Calculated properties

[r2SCAN] Zr₆RhSe₂ in P6̄2m, no. 189: ε″ (interband, 3 eV) = 13, ε″ (interband, 5 eV) = 8.3
[HSE06] chromium arsenate in Imma, no. 74, (100)-oriented surface, terminated by O (out of 3 O), with CrAsO₂ beneath, from the bulk band edges: surface ionization energy = 9.52 eV
[r2SCAN] c-indium oxide, vacancy–Sn defect pair (VO–SnIn): minimum energy found with respect to the nearest pair for charge +3 and defect–defect distance 3.83 Å = -0.18 eV, minimum energy found with respect to the nearest pair for charge +3 and defect–defect distance 4.03 Å = -0.33 eV, minimum energy found with respect to the nearest pair for charge +3 and defect–defect distance 4.28 Å = -0.35 eV, minimum energy found with respect to the nearest pair for charge +3 and defect–defect distance 4.3 Å = -0.36 eV, minimum energy found with respect to the nearest pair for charge +3 and defect–defect distance 4.31 Å = -0.24 eV, minimum energy found with respect to the nearest pair for charge +3 and defect–defect distance 4.34 Å = -0.26 eV
[RPBE] orthorhombic dysprosium orthoferrite: static k value = 54.7; vs lab value: static permittivity 24.2 (along b, 2 K, LCR meter at 27 kHz)
[r2SCAN] LaAuZn₄ in Cmcm, no. 63: average La Bader charge = 1.46 e, average Au Bader charge = -1.11 e, average Zn Bader charge = -0.09 e
[r2SCAN] Na4Tb3ScS8 in R-3m: electron effective mass m* = 0.76 m_e
[r2SCAN shifted to the HSE06 gap] fingerite (Cu₁₁V₆O₂₆): zero-frequency electronic refractive index = 2.26, electronic part of the relative permittivity (εel) = 5.11, refractive index at 589 nm = 2.38, double refraction at long wavelengths = 0.144, birefringence at a wavelength of 589 nm = 0.151, Abbe number = 12
[HSE06] TiV₃ in Cmcm, no. 63: mean density of states in a window of roughly ±0.2 eV centred on EF = 1.074 states/eV per atom
[r2SCAN+rVV10 shifted to the HSE06 gap] C₄₀H₂₈CuN₂O₆ in P1̄, no. 2: 589 nm refractive index along an indicatrix axis inclined at 38° to a = 1.65, refractive index (589 nm, 36° from c) = 2.06, refractive index for 589 nm light polarised at an angle of 18° to the b-axis = 2.54
[HSE06 with spin–orbit coupling] barium monosilicide in Cmcm, no. 63: Seebeck coefficient Sc of the undoped material at room temperature = 2 μV K⁻¹, Seebeck coefficient Sc of the undoped material at 600 K = 9 μV K⁻¹, Seebeck coefficient Sc of the undoped material at 900 K = 12 μV K⁻¹
[r2SCAN] YVFe₁₀Co in Imm2, no. 44: bulk resistivity times mean free path along the axis where the product is largest = 21.1 ×10⁻¹⁶ Ω m², transport spin polarisation = 59 %
[r2SCAN with HSE06 band edges] OsSbSe in P2₁/c, no. 14, H in an interstitial position (Hᵢ), growth conditions most conducive to defect formation: ΔEf(q = +1) with the Fermi energy at the VBM = 0.60 eV, ΔEf(q = 0) with the Fermi energy at the VBM = 1.93 eV, ΔEf(q = -1) with the Fermi energy at the VBM = 3.28 eV